Crystal  Space group  System  Method  Remark  Result  lab value
CsRbPb2Br6  No. 123  -  DD-RSH-CAM  doubtful: the k-points may have missed a band edge, or a crossing of bands  calculated smallest valence-to-conduction band gap at the same k-point 2.950 eV  -
Mg2Hg2Se3Te  No. 160  under biaxial strain of +2% in the (11-20) plane  HSE06  -  calculated smallest valence-to-conduction band gap at the same k-point 0.679 eV; strain energy 5.510 meV/atom; average in-plane stress (tensile positive) 1.492 GPa  -
MgZn5Te6  No. 156  under biaxial strain of +0.8% in the (10-10) plane  HSE06  -  calculated smallest valence-to-conduction band gap at the same k-point 2.169 eV  -
BaCa2MgSi2O8  P-3  -  HSE06  -  calculated smallest valence-to-conduction band gap at the same k-point 7.042 eV  -
MgZn5O6  No. 21  -  HSE06+D3(BJ)  -  calculated smallest valence-to-conduction band gap at the same k-point 2.799 eV  -
ScIn2AlN4  No. 38  at a pressure of 10 GPa  WC  -  calculated smallest valence-to-conduction band gap at the same k-point 1.500 eV  -
BaCa2GaO4F  I4/mcm  -  HSE06  -  calculated smallest valence-to-conduction band gap at the same k-point 6.046 eV  -
BiNbO4  No. 36  (110) facet, film thickness 7.6 Å  MS2  -  calculated smallest valence-to-conduction band gap at the same k-point 2.878 eV  BiNbO4 (P-1): optical gap 3.36 eV (at an unstated temperature, by diffuse reflectance, on a polycrystal)
ordered AlAs0.5Sb0.5  No. 21  -  TPSSh  -  calculated smallest valence-to-conduction band gap at the same k-point 1.687 eV  -
GaBNP  No. 26  with the lattice vectors of AlBNP  TASK  -  calculated smallest valence-to-conduction band gap at the same k-point 0.786 eV  -
Y2Sc3In2N7  No. 160  -  rVV10  -  calculated smallest valence-to-conduction band gap at the same k-point 1.246 eV  -
ordered Sc0.5In0.5N  No. 160  ε_[0001] = +1.5%, uniaxial  HSE06  -  calculated smallest valence-to-conduction band gap at the same k-point 2.241 eV  -
Cd7ZnSeTe7  No. 160  -  SG4  -  calculated smallest valence-to-conduction band gap at the same k-point 0.402 eV  -
Pb5SnSe6  No. 164  under biaxial strain of +1% in the (11-20) plane  HSE06  -  calculated smallest valence-to-conduction band gap at the same k-point 0.600 eV; strain energy 1.671 meV/atom; average in-plane stress (tensile positive) 0.938 GPa  -
Sr2SnO2SeS  Cm  +1% biaxial strain in the (100) plane, other dimensions held  PBEsol  -  calculated smallest valence-to-conduction band gap at the same k-point 1.981 eV  -
beta-cristobalite SiO2  No. 122  -  GW (G0W0 from PBE)  -  calculated smallest valence-to-conduction band gap at the same k-point 8.938 eV  SiO2 (P42/mnm): optical gap 8.75 eV (single crystal, 290 K, optical absorption threshold)